First-principles data

We ran r2SCAN+rVV10 with HSE06 band edges on ZnSiO₃(110) [C2/c]/Sr₂TiO₄(110) [I4/mmm] and found that its ΔEv (ZnSiO₃ relative to Sr₂TiO₄) is -0.97 eV and its ΔEc (ZnSiO₃ relative to Sr₂TiO₄) is 1.04 eV.
We ran HSE06 on AgNp₂S₆Tl₃ (C2/m) and found that its calculated band gap is 1.8 eV.
When a F dopant on an O site in strontium peroxide (C2/c) is calculated with HSE06, the (+1/0) donor level above the valence band is 1.34 eV, the donor ionization energy (+1/0) is 3.84 eV, the acceptor ionization energy (0/-1) is 1.72 eV and the (0/-1) acceptor level below the conduction band is 3.45 eV.
We ran HSE06 on the (100) surface of Sr6HfO8 (Fm-3m) (ending in Sr2HfO4 over O, from the bulk band edges) and found that its valence band maximum below the vacuum level is 5.2 eV.
When Li on Ca's site in Ca4MgSi2N6 (Fddd) (site 16g at 0.12 0.12 0.47) is calculated with r2SCAN with HSE06 band edges (remark: further charges may be stable), the acceptor ionization energy (0/-1) is 0.44 eV and the (0/-1) acceptor level below the conduction band is 3.20 eV.
When CsAgSnCl6 (P312) is calculated with HSE06, the calculated direct band gap is 3.30 eV, the calculated band gap with SOC is 3.27 eV and the calculated direct band gap with SOC is 3.27 eV.
We ran r2SCAN on Bi₂O₇Sr₂ (Imma) and found that its DOS effective mass md* of the conduction band is 0.31 m₀, its electron effective density of states (Nc) at room temperature is 4.2e+18 cm^-3, its spacing of the two lowest CBs is 2.43 eV, its hole mass is 2.5 m₀, its effective hole mass for density of states calculations is 6.2 m₀ and its valence-band effective DOS at room temperature is 3.8e+20 cm^-3.
We ran r2SCAN on Cu₃Ni₃Te (Amm2) (remark: the magnetic order is undecided) and found that its max. atomic moment is 0.56 μ_B, its saturation magnetic polarisation Js is 0.00 T, its spin polarization ratio at the Fermi energy (absolute value) is 0.00 % and its magnetic energy difference ΔE = E_other − EFM (lowest-energy other order) is -1 meV per magnetic atom.
We ran r2SCAN on AgCu₂F₈Tl (I422) and found that its magnitude of the Cu spin magnetic moment with spin-orbit coupling is 0.74 μ_B.
When a-(HfO₂)₀.₈₉(Lu₂O₃)₀.₀₄₇(SrO)₀.₀₆₃ is calculated with r2SCAN+rVV10 (remark: a learned potential made the glass), the mass density (ρ) is 9.09 g/cm³.
When CaNa₄Se₆Si₂ (C2) is calculated with r2SCAN, the Vzz at the Ca nucleus is 0.77 ×10²¹ V/m², the electric field gradient asymmetry η at the calcium nucleus is 0.67, the magnitude of the Ca quadrupole coupling constant is 0.757 MHz, the highest pure quadrupole resonance frequency of calcium is 0.154 MHz, the Vzz at the Si nucleus is -3.16 ×10²¹ V/m² and the electric field gradient asymmetry η at the silicon nucleus is 0.14.
When La₂Mg₄PdRh (Amm2) is calculated with r2SCAN, the bare intraband plasma frequency ħω_p is 3.35 eV, the unscreened plasma energy (minimum over polarisation directions) is 2.42 eV, the lowest plasmon energy is 11.13 eV, the plasmonic FOM (−Re ε/Im ε) at 633 nm is 0.16, the αs (opaque sample) is 40 % and the light transmittance τv of a 10 nm layer is 25 %.
When a N dopant on an O site in anti-K2NiF4-type Bi₂Ca₄O is calculated with HSE06, the acceptor ionization energy (0/-1) is 0.00 eV and the (0/-1) acceptor level below the conduction band is 1.43 eV.
When C12H18S6 (R-3) is calculated with r2SCAN+rVV10 shifted to the HSE06 gap, the direct absorption edge (α = 1 μm⁻¹) is 4.48 eV, the calculated E_onset − Eg is 0.00 eV, the direct absorption edge (α = 10 μm⁻¹) is 4.52 eV, the α_dir(589 nm) is 0.00 per μm and the ideal PCE at 0.5 μm absorber thickness (direct transitions only) is 0.0 %.
When GaMnNd₃S₇ (P6₃) is calculated with r2SCAN and HSE06, the position of the strongest infrared absorption band is 201 1/cm, the intensity of the strongest infrared line is 1366 km/mol, the sum of IR intensities is 5763 km/mol and the highest polar longitudinal optical phonon frequency is 396 1/cm.
We ran r2SCAN + spin-orbit coupling on F₆MnNb (P-1) and found that its orbital moment μL of Nb for spins parallel to [−0.91 1 −0.15] is -0.071 μ_B and its orbital moment μL of Nb for spins parallel to [0.34 0.55 1] is -0.031 μ_B.
We ran r2SCAN+rVV10 on Ga2GeBi (I-42d) and found that its density of electronic states at εF is 0.52 per eV per atom.
We ran r2SCAN+rVV10 on amorphous As30Ge20Te50 (remark: a learned potential made the glass) and found that its ε∞ is 15.3 and its static dielectric constant ε0 is 24.6.
When CdS₅Se₃Zn₇ (P3m1) is calculated with r2SCAN (remark: without LO-TO splitting), the highest phonon wavenumber at q = 0 (without LO–TO splitting) is 340 1/cm.
We ran HSE06 + spin-orbit coupling on the Si0.84375Ge0.125Sn0.03125/Ge0.25Si0.75 heterojunction, strained to Ge0.25Si0.75 (001) and found that its ΔEc (Ge0.25Si0.75 relative to Si0.84375Ge0.125Sn0.03125) is 0.0274 eV, its ΔEv (Si0.84375Ge0.125Sn0.03125 relative to Ge0.25Si0.75) is -0.0101 eV, its calculated band gap Eg of Si₀.₈₄₃₇₅Ge₀.₁₂₅Sn₀.₀₃₁₂₅ is 1.00 eV and its calculated band gap Eg of Ge0.25Si0.75 is 1.02 eV.
When CGe₂NV₄ (P-3m1) is calculated with r2SCAN, the modulus of rigidity is 96.1 GPa, the elastic modulus (E) is 238 GPa, the ν is 0.24, the calculated density is 6.59 g/cm³, the K is 151 GPa and the elastic anisotropy index Aᵁ is 0.39.
When holes in Ag2VO2(AsO4) (P-1) is calculated with r2SCAN + spin-orbit coupling (remark: The undoped crystal's own electrons and holes change the coefficient by 10 μV/K or more up to 10¹⁸ per cm³ at 900 K, and the second set's often at heavier doping and lower temperature too. Those values hang on the gap, and on giving electrons and holes the same relaxation time. r2SCAN usually makes a gap too narrow. HSE06 gives these bands a gap of 2.88 eV; The holes are so heavy that they may hop rather than move in bands, which the calculation assumes), the highest power factor normalised by the relaxation time at room temperature is 10 ×10¹⁰ W/(m K² s), the highest power factor normalised by the relaxation time at 600 K is 13 ×10¹⁰ W/(m K² s) and the highest power factor normalised by the relaxation time at 900 K is 13 ×10¹⁰ W/(m K² s).
We ran r2SCAN+U on CuMg₃₀NiO₃₂ (P4/mmm) and found that its Cu atomic magnetic moment μ(Cu) is 0.69 μ_B and its Ni atomic magnetic moment μ(Ni) is 1.66 μ_B.
When Pd₁₂VZn₃ (P4/mmm) is calculated with r2SCAN, the highest spin moment in any atom-centred sphere is 1.49 μ_B.
When CdHgZn3O5 (R3m) is calculated with PBEsol, the volume is 14 Å3/atom.
We ran r2SCAN on Pd7AuGa2 (I4/mmm) and found that its formation energy per atom is -0.4 eV per atom.
When RhLi2Ga (P21/m) is calculated with PET-OMAD-S (machine-learned potential), the volume is 14 Å3/atom. In experiments on RhLi2Ga (F-43m), the volume is 13.72 Å³/atom (diffraction).
When neutral antisite Ru on the Ni sublattice in AlGaNiRu (Pmmm) (32-site supercell) is calculated with HSE06, the density of states N(E) averaged over approximately EF ± 0.4 eV is 0.162 states/eV per atom.
We ran HSE06 on a defect pair of a N dopant on an O site and a Ga dopant on a Ge site in argutite (germanium dioxide) (remark: Ga_Ge–N_O(+3) has rearranged away from the named sites) and found that its (+3/-1) transition level above the valence band is 1.14 eV and its (+3/-1) transition level below the conduction band is 2.60 eV.
We ran r2SCAN on Cu₂S₃SiTeZn (Cm) and found that its Pugh's ductility index (B/G) is 2.22, its longitudinal acoustic velocity is 5.12 km/s, its sound velocity vT (shear mode) is 2.72 km/s, its average elastic wave velocity vm is 3.04 km/s, its Debye characteristic temperature is 334 K and its minimum lattice contribution to the thermal conductivity is 0.80 W m⁻¹ K⁻¹.
We ran HSE06 on ordered Cd₀.₂₅Hg₀.₇₅Te (R3m) (under an applied pressure of 1.5 GPa) and found that its calculated lowest direct band-gap energy E_dir is 0.302 eV.
We ran r2SCAN on ordered Ba₀.₂₅Sr₀.₇₅O (Cmmm) and found that its Fröhlich electron-phonon coupling parameter for holes is 5.23, its Eb (hole polaron) is 307 meV and its mean LO phonon frequency ωLO is 54 meV.